Simulation summary

r²SCAN+rVV10 with HSE06 band edges predicts that α-CdP₂(100)/orthorhombic thallium fluoride (100) has a valence offset (film less substrate) of 1.46 eV and a conduction offset (film less substrate) of 0.08 eV.
r²SCAN+rVV10 with HSE06 band edges predicts that sulfur at the chlorine position in Tb₂SiCl₂ (P3̄m1) (in the growth that favours it most) has a formation energy with Fermi level in mid gap of 1.84 eV.
Experiment gives KClO4 (orthorhombic, Pnma) a refractive index of 1.4737 (at 589 nm, single value). r²SCAN shifted to the HSE06 gap predicts that cubic potassium perchlorate has a refractive index at long wavelengths of 1.50, an electronic permittivity of 2.25, a refractive index at 589 nm of 1.51, a Abbe number of 75, an onset of direct absorption at 1 per μm of 8.82 eV and a computed onset above band gap of 1.68 eV.
DFT (r2SCAN) predicts that NiSb₃ (Im3̄) has a unscreened plasma energy of free electrons of 3.79 eV, a lowest plasmon of 16.29 eV, a plasmonic quality −ε1/ε2 at 633 nm of 0.08, a sunlight absorbed by an opaque piece of 41 %, a daylight through a 10 nm film of 18 % and a mean interband ε2 from 800 to 2500 nm of 28.
r²SCAN+rVV10 predicts that mercurous fluoride (HgF) (I4/mmm) has an electron density of states mass of 0.54 m_e, an effective density of conduction states at 300 K of 1e+19 per cm³, a hole mass of 2.9 m_e, a hole density of states mass of 6.6 m_e, an effective density of valence states at 300 K of 4.2e+20 per cm³ and a distance to the next valence band of 1.86 eV.
r²SCAN+rVV10 predicts that amorphous Si₂₆.₁B₆.₂Ti₂.₁O₆₅.₆ (remark: a learned potential made the glass) has a density of 2.190 g/cm³, a Young's modulus of 53.633 GPa, a mean coordination of the cations of 3.838, a mean bond length of 1.600 Å and a formation energy of -2.908 eV/atom.
Experiment gives B2O3 (P3121) a volume of 9.05 Å³/atom (diffraction). DFT (PBEsol) gives α-boron oxide a volume of 9.1 Å³/atom.
B3LYP predicts that HfZnO₃ (Pnma) has a computed band gap of 5.09 eV.
r²SCAN with HSE06 band edges gives lithium at the strontium position in scheelite-type ZnSrF₄ (in the growth that favours it most) a formation energy with Fermi level at valence band top (charge +1) of 1.74 eV, a formation energy with Fermi level at valence band top (charge 0) of 2.63 eV and a formation energy with Fermi level at valence band top (charge -1) of 3.60 eV.
hybrid DFT (HSE06) gives Ag₄AuCu (C2/m) a computed band gap of 0.00 eV.
DFT (r2SCAN) gives Nb2Mo3O14 (Pm) a volume of 14.0 Å³/atom.
N12 gives Hf4TiW (Amm2) a density of states within about 0.2 eV of the Fermi level of 1.400 states/eV per atom.